Ag1 S1 Se1 in P2/m was studied in r2SCAN meta-GGA, where its volume equals 21.9 Å^3/atom.
Within r2SCAN meta-GGA, Ag2PdAl in Pmma is found to have a volume of 15.8 Å^3/atom.
HfTa3Si2 in Fmm2 was studied in BEEF-vdW, where its volume equals 16.7 Å^3/atom.
Ba2 Cu2 La1 O7 Tl1 in Pmm2 was studied in r²SCAN+U, where its volume equals 15.0 Å^3/atom.
Within HSE06 hybrid DFT, F1 O2 Pd1 in C222₁ is found to have a volume of 11.9 Å^3/atom.
tetragonal NaBH₄ in P4₂/nmc was studied in revPBE+D3, where its volume equals 8.6 Å^3/atom.
Within r²SCAN+rVV10, Au3 Rh1 Sb2 in Pm is found to have a volume of 19.8 Å^3/atom.
Within r²SCAN+rVV10, Cd2 Hg2 Te5 Zn1 in Cm is found to have a volume of 33.2 Å^3/atom.
Ca1 Cu4 Zn4 in I4/m was studied in r2SCAN meta-GGA, where its volume equals 16.2 Å^3/atom.
Br1 F1 Hg2 in Cm was studied in r²SCAN+rVV10, where its volume equals 26.0 Å^3/atom.
Within r2SCAN meta-GGA, Co1 Dy1 Ga1 in Pnma is found to have a volume of 17.9 Å^3/atom.
Within r²SCAN+D3(BJ), 2H-TaS₂ is found to have a volume of 19.2 Å^3/atom. When TaS2 (P63/mmc) is measured, the volume is 19.18 Å³/atom (diffraction).
Within WC, Ag2 Cl6 In1 Li1 in R3 is found to have a volume of 21.8 Å^3/atom.
Within r2SCAN meta-GGA, NbMoPd6 in Pmm2 is found to have a volume of 15.1 Å^3/atom.
As2 In6 N1 P1 Sb2 in Cm was studied in DFT (PBEsol), where its volume equals 27.0 Å^3/atom.
O2 V1 in Imm2 was studied in r²SCAN+U, where its volume equals 11.2 Å^3/atom. When O2 V1 (P21/c) is measured, the volume is 9.84 Å³/atom (diffraction).